Simulation summary

At the PET-OMat-S (machine-learned potential) level, GeInP (space group Cm, no. 8) shows a volume per atom of 22 Å³ per atom.
At the LDA level, Ag2GeHgS3Se (space group Cm, no. 8) shows a volume per atom of 23 Å³ per atom.
According to EAM (force field), CoTa2 (space group I4/mcm, no. 140) has a volume per atom of 16 Å³ per atom. As measured, it has a volume of 15.49 Å³/atom (diffraction).
According to MACE-MPA-0 (machine-learned potential), Pb3SnO6 (space group R-3) has a volume per atom of 15 Å³ per atom.
At the r²SCAN level, HfO6SrW (space group P-31c, no. 163) shows a volume per atom of 15 Å³ per atom.
At the r2SCAN+rVV10 level, Pt2S3Te3Zr (space group P3m1, no. 156) shows a volume per atom of 24 Å³ per atom.
At the r²SCAN level, BeHg2Se2Te (space group Cmc21, no. 36) shows a volume per atom of 27 Å³ per atom.
At the r²SCAN level, tetragonal dichromium boride shows a volume per atom of 9 Å³ per atom. As measured, it has a volume of 9.67 Å³/atom (diffraction).
At the r²SCAN level, Hf2Ni2P3 (space group C2/m, no. 12) shows a volume per atom of 15 Å³ per atom.
At the HSE level, Cd2InKSe4 (space group I-42m, no. 121) (remark: doubtful: it relaxed to a cell whose proportions differ from the given one's by over 8%) shows a volume per atom of 32 Å³ per atom.
At the r2SCAN+SOC level, NiPd2Sc3 (space group P4/mmm, no. 123) (-3% uniaxial strain along [110]) shows a volume per atom of 17 Å³ per atom.
According to HSE, CdPb4S3Se2 (space group R3m, no. 160) (-0.75% biaxial strain in the (11-20) plane) has a volume per atom of 26 Å³ per atom.
According to r2SCAN+rVV10, AgC3O2N4H3 (space group P-1) has a volume per atom of 10 Å³ per atom. In experiments on AgC3O2N4H3 (P-1), the volume is 10.69 Å³/atom (293 K, diffraction).
At the r²SCAN level, AuCoIr2Y2 (space group C2/m, no. 12) shows a volume per atom of 18 Å³ per atom.
According to r2SCAN+rVV10, AuBrCl2K (space group C2/m, no. 12) has a volume per atom of 29 Å³ per atom.
According to GGA-PBEsol, W8Re (space group I4/mmm) has a volume per atom of 16 Å³ per atom.